CaB2SiO6 in R-3
functional: r2SCAN
frequency of the lowest Γ-point optical mode (negative values denote imaginary frequencies): 195.0 cm-1
average high-frequency dielectric constant: 2.968
n_avg (long-wavelength limit, mean over directions): 1.723
Δn (ne − no): -0.088

Cu3Ag2Co3 in P3m1
functional: r2SCAN
frequency of the lowest Γ-point optical mode (negative values denote imaginary frequencies): 31.92 cm-1

AgCu7 in Fm-3m
functional: GFN1-xTB (tight binding)
frequency of the lowest Γ-point optical mode (negative values denote imaginary frequencies): 66.55 cm-1

2H-SnS2 in P-3m1
functional: rVV10
frequency of the lowest Γ-point optical mode (negative values denote imaginary frequencies): 183.0 cm-1
lattice thermal conductivity perpendicular to the c axis at 300 K: 10.56 W/m-K
expt.: SnS2 (P-3m1): thermal conductivity = 3.45 W/(m K) (nanostructure, 16 nm, in the basal plane, 295 K, microfabricated thermoelectric measurement platform)

BiCdCaNa in F-43m
functional: PBEsol
frequency of the lowest Γ-point optical mode (negative values denote imaginary frequencies): 57.86 cm-1

L12 Pd3Ti
functional: MEAM (force field)
frequency of the lowest Γ-point optical mode (negative values denote imaginary frequencies): 133.0 cm-1

SrBe2As2 in P-3m1
functional: HSE06
frequency of the lowest Γ-point optical mode (negative values denote imaginary frequencies): 79.25 cm-1

Ni3BaO4 in Cmmm, on the lattice of BaCu3O4
functional: PBEsol
frequency of the lowest Γ-point optical mode (negative values denote imaginary frequencies): 79.46 cm-1

Cu2Br3Cl in Pm, on the lattice of Ag2Br3Cl
functional: rVV10
frequency of the lowest Γ-point optical mode (negative values denote imaginary frequencies): 36.70 cm-1

Ga4HgP4Te in R3m
functional: PET-OMat-S (machine-learned potential)
frequency of the lowest Γ-point optical mode (negative values denote imaginary frequencies): 14.91 cm-1

Zn2SeS in R3m
functional: MACE-MPA-0 (machine-learned potential)
frequency of the lowest Γ-point optical mode (negative values denote imaginary frequencies): -100.4 cm-1

D019 Ir3Mo, +1.5% biaxial strain in the (0001) plane
functional: PET-OMat-S (machine-learned potential)
frequency of the lowest Γ-point optical mode (negative values denote imaginary frequencies): 84.34 cm-1

MgZn3STe3 in Amm2
functional: PET-OMat-S (machine-learned potential)
frequency of the lowest Γ-point optical mode (negative values denote imaginary frequencies): 31.52 cm-1

Zr3ScC in Pm-3m
functional: HSE06
frequency of the lowest Γ-point optical mode (negative values denote imaginary frequencies): 105.1 cm-1

InTiHf3 in Imm2, +3% uniaxial strain along [100]
functional: PBEsol
frequency of the lowest Γ-point optical mode (negative values denote imaginary frequencies): 52.50 cm-1

Cd3As2O8 in P-1
functional: HSEsol
frequency of the lowest Γ-point optical mode (negative values denote imaginary frequencies): -39.36 cm-1

HfZrV10 in C2/m, +1.6% biaxial strain in the (001) plane
functional: PBEsol
frequency of the lowest Γ-point optical mode (negative values denote imaginary frequencies): -74.15 cm-1

WSnS4 in P-6m2
functional: r2SCAN+D3(BJ)
frequency of the lowest Γ-point optical mode (negative values denote imaginary frequencies): 25.77 cm-1

B2 InPd, +0.8% uniaxial strain along [110]
functional: r2SCAN
frequency of the lowest Γ-point optical mode (negative values denote imaginary frequencies): 135.4 cm-1

Zn4PdCu2 in I4/mmm
functional: PBEsol
frequency of the lowest Γ-point optical mode (negative values denote imaginary frequencies): 48.99 cm-1
300 K lattice-scattering resistivity in the basal plane: 13.68 micro-ohm cm
ρph(300 K) along c: 7.554 micro-ohm cm
e-ph coupling constant: 0.293
300 K electron mean free path: 14.70 nm

PbAlMn2 in I4mm, on the lattice of Mn2AlGe
functional: HSE06
frequency of the lowest Γ-point optical mode (negative values denote imaginary frequencies): 85.71 cm-1

MgCd2Zn2O5 in Imm2
functional: MACE-MPA-0+D3(BJ) (machine-learned potential)
frequency of the lowest Γ-point optical mode (negative values denote imaginary frequencies): 47.27 cm-1

Pt3CaB in P-6m2
functional: MACE-MPA-0 (machine-learned potential)
frequency of the lowest Γ-point optical mode (negative values denote imaginary frequencies): 74.86 cm-1

Ru2CaSiGe in I4mm
functional: HSE06
frequency of the lowest Γ-point optical mode (negative values denote imaginary frequencies): 155.1 cm-1